First-principles data

According to SCAN, GeMn3 (Pm-3m) has a density of states within about 0.2 eV of the Fermi level of 0.845 states/eV per atom, a spin polarisation near the Fermi level of -78.33 % and a largest spin moment on one atom of 2.341 μB. Experiment gives GeMn3 (P63/mmc) an ordered moment of 2.5 μB (for Mn, roughly, at 100 K, by neutron diffraction, on a powder).
At the r2SCAN level, MgZrGe (Pnma) shows a computed band gap of 0.00 eV.
According to GFN1-xTB (tight binding), GeHfN8Si4 (I-4) has a volume of 11.3 Å³ per atom.
According to r2SCAN, Be2F5Rb (C2) has a density of 2.93 g/cm³, an energy above competing phases of -10 meV/atom and a cohesive energy of 5.03 eV/atom.
At the PBEsol level, body-centered cubic Rb shows a volume of 86.5 Å³ per atom. Experiment gives it a volume of 88.37 Å³/atom (77 K, diffraction).
According to r²SCAN+rVV10, Be2MnNi2 (I4mm) has a largest atomic moment of 3.38 μB, a magnetisation of 0.00 T, a size of the spin polarisation at Fermi level of 0.0 % and a lead of parallel spins over the best other order of -110 meV per magnetic atom.
According to r2SCAN, LiHf2N3 (Immm) has a density of 9.93 g/cm³, an energy above competing phases of -103 meV/atom and a cohesive energy of 6.56 eV/atom.
According to r2SCAN, AgFHg4O4 (C2/c) has a formation energy of -0.55 eV per atom.
At the PBEsol level, Ba2MoO8W (I-4) shows a formation energy of -2.67 eV per atom.
According to r2SCAN, In2SSe (R-3m) has a formation energy of -0.54 eV per atom.
According to r2SCAN, AlReSi (I4mm) has a volume of 13.5 Å³ per atom.
According to PET-OMAD-S (machine-learned potential), HfRuNiSi2 (I-4m2) has an elastic constant C44 of 89.82 GPa, a Poisson's ratio (Hill average) of 0.303, a longitudinal speed of sound in a polycrystal of 5.727 km/s, a transverse speed of sound in a polycrystal of 3.043 km/s and an elastic Debye temperature of 418.6 K.
At the PBE level, S8V7 (P-3m1) (ISPIN = 1) shows a density of 4.82 g/cm³, a cohesive energy of 5.06 eV/atom and a states at Fermi level of 0.90 per eV per atom. Experimentally, S8V7 (eliopoulosite, P3221) has a density of 4.545 g/cm³ (single crystal, natural, about 6% Ni, Fe, Co, Mo for V, X-ray density).
At the MACE-MPA-0 (machine-learned potential) level, AuCuSn2 (P-3m1) shows a lowest optical phonon at the zone centre (negative if imaginary) of 72.40 cm⁻¹.
At the r2SCAN level, Ca2GaIr3 (R-3m) shows a magnetic moment of 0.00 μB per atom.
At the r2SCAN level, HfP2 (Pnma) shows a formation energy of -1.01 eV per atom.
At the PBE level, CaMo2P2 (I4/mmm) shows a formation energy of -0.60 eV per atom.
According to PBEsol+DMFT at 600 K with a fixed double counting, paramagnetic, MnRh2V (Fm-3m) (double counting: fixed, kelvin: 600) has a paramagnet's gap by DMFT of 0.0 eV, a paramagnet's largest lasting local moment along one axis by DMFT of 3.9 μB and a largest instantaneous local moment along one axis by DMFT of 3.97 μB.
At the r2SCAN level, Mn2Co3CuAl2 (Pn-3m) shows a volume of 11.9 Å³ per atom.
At the PBE level, BAlN2 (Pmc21) (remark: doubtful) shows a hole mass (harmonic mean over directions) of 0.925 m_e.
At the r²SCAN+U level, MnO (Pa-3) shows a largest atomic moment of 3.95 μB, a magnetisation of 0.00 T and a lead of parallel spins over the best other order of -199 meV per magnetic atom. Experimentally, MnO (Fm-3m) has an ordered moment of 5 μB (for Mn, neutron diffraction).
According to r2SCAN, InBr (P4mm) has a density of 5.03 g/cm³, an energy above competing phases of 51 meV/atom and a cohesive energy of 2.58 eV/atom. When InBr (orthorhombic, Cmcm) is measured, the density is 4.96 g/cm³.
At the r2SCAN level, beta-AsPd2 shows a magnetic moment of 0.00 μB per atom.
At the PBEsol level, FeTi2 (I4/mcm) (remark: without LO-TO splitting) shows a highest zone-center phonon of 328 cm⁻¹.